DFT results

According to DFT-HSE06, LiCuCdGeS4 [#7] has a computed lowest direct bandgap of 2.34 eV and a computed E_g (with SOC) of 2.34 eV.
At the DFT-HSE06 level, BeCl2 [#142] shows a computed lowest direct bandgap of 7.65 eV.
At the DFT-HSE06 level, manganite (MnO(OH)) shows a computed lowest direct bandgap of 3.25 eV.
According to r2SCAN+rVV10, MgCd2ZnTe4 [#82] has a computed lowest direct bandgap of 1.75 eV and a computed E_g (with SOC) of 1.49 eV.
Measurements on Al2(SeO4)3 (R-3) find a density of 3.56 g/cm³ (rhombohedral, powder). At the DFT-HSE06 level, Al2(SeO4)3 [#148] shows a computed lowest direct bandgap of 5.81 eV, a computed E_g (with SOC) of 5.80 eV, a D_calc of 3.57 g/cm3 and an energy relative to competing phases of -19 meV/atom.
According to DFT-HSE06, RbNa2SnF8 [P2/m] has a computed lowest direct bandgap of 4.55 eV and a computed E_g (with SOC) of 4.55 eV.
According to DFT-HSE06, AmGeO [#166] has a computed lowest direct bandgap of 1.52 eV.
At the DFT-HSE06 level, ZnBeS2 [#29] shows a computed lowest direct bandgap of 4.42 eV, a D_calc of 3.41 g/cm3 and an energy relative to competing phases of 18 meV/atom.
According to DFT-HSE06, Cs6Br2ClF3 [#12] has a computed lowest direct bandgap of 5.74 eV, a computed E_g (with SOC) of 5.61 eV and a computed minimum direct band gap with spin-orbit coupling of 5.61 eV.
When Ge2SeS (alloy, Pnma) is measured, the smallest direct gap is 1.38 eV (polarised absorption and photoreflectance). According to DFT-HSE06, Ge2SeS [#11] has a computed lowest direct bandgap of 1.58 eV.
In experiments on NaSb (P21/c), the band gap is 0.8 eV (monoclinic, approximate). At the G0W0@PBE level, NaSb [#14] (based on the r²SCAN-rVV10 crystal structure) shows a computed lowest direct bandgap of 1.08 eV.
According to DFT-HSE06, LiFeGeO4 [#146] has a computed lowest direct bandgap of 4.60 eV, a D_calc of 3.68 g/cm3 and an energy relative to competing phases of -9 meV/atom.
According to DFT-HSE06, AgSnCl6 [#12] has a computed lowest direct bandgap of 1.68 eV and a computed E_g (with SOC) of 1.60 eV.
At the DFT-HSE06 level, ZrGeTeSe3 [Cmc21] shows a computed lowest direct bandgap of 1.00 eV, a computed E_g (with SOC) of 0.86 eV and a computed minimum direct band gap with spin-orbit coupling of 0.96 eV.
According to DFT-r2SCAN, RbSr2PuO5 [#71] has a computed lowest direct bandgap of 1.16 eV.
According to DFT-HSE06, RbAuTe2 [P4/mbm] has a computed lowest direct bandgap of 1.70 eV and a computed E_g (with SOC) of 1.03 eV.